DFT results

monoclinic TiPd8Al2 (C2/m)
functional: r²SCAN
bare Drude plasma energy: 3.54 eV
lowest of the three principal unscreened plasma energies: 3.20 eV
plasmonic FOM (−Re ε/Im ε) at 633 nm: 0.17
solar absorptance at zero transmittance: 36 %
daylight transmission at 10 nm thickness: 15 %
spectral width of the indefinite-permittivity range: 0.00 eV

orthorhombic Sr2Ag4In5 (Immm)
functional: r²SCAN
Sr 4d PDOS at EF (states/eV/Sr atom): 0.45
Ag 4d PDOS at EF (states/eV/Ag atom): 0.047
In 5s PDOS at EF (states/eV/In atom): 0.057
In 5p PDOS at EF (states/eV/In atom): 0.45

tetragonal uranium dibismuthide (UBi2) (P4/nmm)
functional: GGA-PBEsol
remark: not the ground state
atomic volume: 28.5 Å3/atom
lab value: volume 29.33 Å³/atom (diffraction)

Cu2MnInSe4 (I-42m)
functional: r²SCAN
elastic stiffness constant C11: 74.0 GPa
elastic stiffness constant C12: 55.7 GPa
elastic stiffness constant C13: 54.1 GPa
elastic stiffness constant C33: 72.0 GPa
elastic stiffness constant C44: 22.7 GPa
elastic stiffness constant C66: 26.2 GPa

SrNi(SeO4)2 (R-3), (11-212) surface, ending in O (out of SrNiSe2O6) over O, SrNiSe2O5 (out of SrNiSe2O6) and O, from the bulk band edges
functional: r2SCAN+U
surface ionization potential: 8.23 eV

tetragonal CuAg2Zn5 (I4/mmm)
functional: r²SCAN
real part of the dielectric constant at a wavelength of 633 nm: -14
ε2 at 633 nm: 16

BaPtF (R-3m)
functional: HSE06+SOC
electrical conductivity per relaxation time σ/τ of the undoped material at 600 K: 0.0085 ×10¹⁸ per Ω m s
electrical conductivity per relaxation time σ/τ of the undoped material at 900 K: 0.16 ×10¹⁸ per Ω m s

BaMg2As2(0001) [P-3m1] with a Ni2B(101) [I4/mcm] overlayer
functional: r2SCAN+rVV10
closest atomic contact across the interface: 2.39 Å
interface dipole potential step ΔV: 1.75 eV

titanium dioxide (TiO2), O vacancy diffusion, rutile, 2+ charge state
functional: RPA+ on HSE06's orbitals
remark: not checked against measurements
single-hop diffusion barrier at the second-shortest hop distance of 2.78 Å: 1.28 eV

tetragonal Rb2NiO2 (I4/mmm)
functional: r2SCAN+U shifted to the HSE06 gap
direct absorption onset at α = 1 μm⁻¹: 4.52 eV
computed onset–gap separation (E_onset − E_gap): 0.41 eV
direct absorption onset at α = 10 μm⁻¹: 4.93 eV
optical absorption coefficient for vertical transitions at a wavelength of 589 nm: 0.00 per μm
maximum theoretical PV efficiency for a 0.5-micrometer-thick absorber (direct absorption only): 0.0 %

rhombohedral Co4NiAl3 (R3m)
functional: GGA-PBEsol
net magnetization: 0.58 μB/atom

hexagonal Rb3Ti3P7S25 (P63)
functional: r2SCAN+rVV10
elastic stiffness constant C11: 30.4 GPa
elastic stiffness constant C12: 14.0 GPa
elastic stiffness constant C13: 9.5 GPa
elastic stiffness constant C33: 20.7 GPa
elastic stiffness constant C44: 4.8 GPa

monoclinic Sc4PAsBi2 (P2/m)
functional: MACE-MPA-0 (machine-learned potential)
lowest ω_opt(Γ) (< 0 if imaginary): 57.03 cm-1

rhombohedral La3MoO6 (R-3)
functional: r2SCAN+U
bulk modulus K: 124 GPa

monoclinic Ba2WO3F4 (Cc)
functional: r²SCAN
remark: signs depend on the cell's orientation
piezoelectric matrix element e11 (stress-charge form): 0.14 C m⁻²
piezoelectric matrix element e12 (stress-charge form): 0.16 C m⁻²
piezoelectric matrix element e13 (stress-charge form): -0.34 C m⁻²
piezoelectric matrix element e15 (stress-charge form): 0.26 C m⁻²
piezoelectric matrix element e24 (stress-charge form): 0.01 C m⁻²
piezoelectric matrix element e26 (stress-charge form): -0.07 C m⁻²

tetragonal mercuric oxide (HgO) (I4/m)
functional: mBEEF
remark: doubtful: it relaxed to a cell whose proportions differ from the given one's by over 8%
atomic volume: 21.4 Å3/atom
lab value: HgO (Imm2): volume 16.13 Å³/atom (diffraction)